At the r2SCAN meta-GGA level, Ta4VRu3 [#47] shows a resistivity times mean free path along worst axis of 30.7 ×10⁻¹⁶ Ω m².
At the r2SCAN meta-GGA level, EuAu3 [#63] shows a magnetic moment of 0.00 μB per atom.
At the r2SCAN meta-GGA level, ScAg2Bi [#123] shows a mean Bader basin volume (Sc) of 12.3 Å³, a mean Bader basin volume (Ag) of 21.6 Å³ and a mean Bader basin volume (Bi) of 29.4 Å³.
At the DFT-LDA level, neutral antisite Zn on the Ca sublattice (ZnCa) in CaZnSbH [#156] (36-atom supercell) shows a calculated widest gap near the Fermi level of 0.231 eV and a calculated gap between filled and empty levels of 0.231 eV.
At the r2SCAN+rVV10 level, amorphous B0.53Ca0.2Si0.18Al0.09O1.49 (remark: a learned potential made the glass) shows a harmonic heat capacity (500 K) of 1.05 J/(g K) and a harmonic heat capacity (600 K) of 1.13 J/(g K).
According to r2SCAN+rVV10, KTP-type KTiO(AsO4) has a calculated least direct gap of 3.60 eV. Measurements on it find an optical gap of 3.29 eV (along a, polarized transmission).
According to r2SCAN meta-GGA, Nb4As3 [Cmcm] has a mean Bader charge (Nb) of 0.98 e and a mean Bader charge (As) of -1.31 e.
At the r2SCAN+U level, CsNaNpBr5 [#15] shows a magnetisation of 0.14 T.
At the r2SCAN + spin-orbit coupling level, mobile electrons in low quartz (SiO2) shows a Seebeck coefficient at 300 K (doping 1e+18 per cm³) of -404 μV/K, a Seebeck coefficient at 300 K (doping 1e+19 per cm³) of -213 μV/K and a Seebeck coefficient at 300 K (doping 1e+20 per cm³) of -68 μV/K.
According to DFT-LDA, the neutral Cl vacancy (VCl) (site 1 of 3) in TlMo2O2Cl7 [#59] (24-atom supercell) has a net spin moment of the cell of 2.995 μB and a largest spin moment on one atom of 0.689 μB.
According to HSE06 hybrid DFT, LiBaOH [P4/nmm] has a calculated band gap of 3.32 eV.
According to PET-OMat-S (machine-learned potential), Zn3S2Se [#115] has a mean lattice thermal conductivity at 300 K of 12.92 W/(m K), a lattice thermal conductivity across the c axis at 300 K of 13.46 W/(m K), a lattice thermal conductivity along the c axis at 300 K of 11.85 W/(m K) and a mean lattice thermal conductivity at 300 K with a single isotope of each element of 13.47 W/(m K).
At the r2SCAN+rVV10 level, amorphous In0.31Zn0.27Sn0.23Si0.19O1.575 (remark: a learned potential made the glass) shows a density of 5.571 g/cm³, a Young's modulus of 99.122 GPa, a mean coordination of the cations of 5.004, a mean bond length of 2.016 Å and a formation energy of -1.976 eV/atom.
At the r2SCAN meta-GGA level, Co3Ga2Ge [#65] shows a density of 9.20 g/cm³, an energy above competing phases of 56 meV/atom, a cohesive energy of 4.06 eV/atom and a states at Fermi level of 0.34 per eV per atom.
According to SevenNet-0 (machine-learned potential), Ba2CoOsO6 [#225] (remark: without LO-TO splitting) has a highest zone-center phonon of 604 cm⁻¹.
At the r2SCAN meta-GGA level, Mg2PtCu3 [#166] shows a reflectance (450 nm) of 58 %, a reflectance (550 nm) of 62 %, a reflectance (633 nm) of 73 % and a reflectance (650 nm) of 74 %.